DFT results

As measured, SnGeS3 (P21/c) has a highest zone-centre phonon of 432 cm⁻¹ (single crystal, 4.2 K, unpolarised Raman scattering). Within a learned potential, harmonic, on a structure that the potential relaxed and DFT didn't, SnGeS3 [C2/c] is found to have a frequency of the softest zone-centre optic mode with a machine-learning interatomic potential (negative when imaginary) of -35 cm-1, a highest Γ-point phonon frequency without LO-TO splitting (machine-learning potential) of 427 cm-1, a minimum phonon frequency over cell-doubling q-points with a machine-learned interatomic potential (negative values denote imaginary frequencies) of 16 cm-1, a largest imaginary phonon frequency from a machine-learning potential (given as negative, 0 if none) of -35 cm-1 and a maximum phonon frequency (machine-learning potential) of 447 cm-1.

ScSBr [Pmmn] was studied in an optimally tuned hybrid (PBE-based, with a spin-orbit correction), where its computed lowest direct band gap minus fundamental band gap from the optimally tuned hybrid equals 0.01 eV.

tetragonal HfSiC2 [P-4m2, #115] (fixed GeSiC2 cell) was studied in WC, where its mean density of states in a window of roughly ±0.2 eV centred on EF equals 0.078 states/eV per atom.

Within PBE+D3(BJ), the (11-20) surface plane of trigonal GaInNAs [P3m1, #156] (5.6 Å thick) is found to have a computed band gap of 0.51 eV.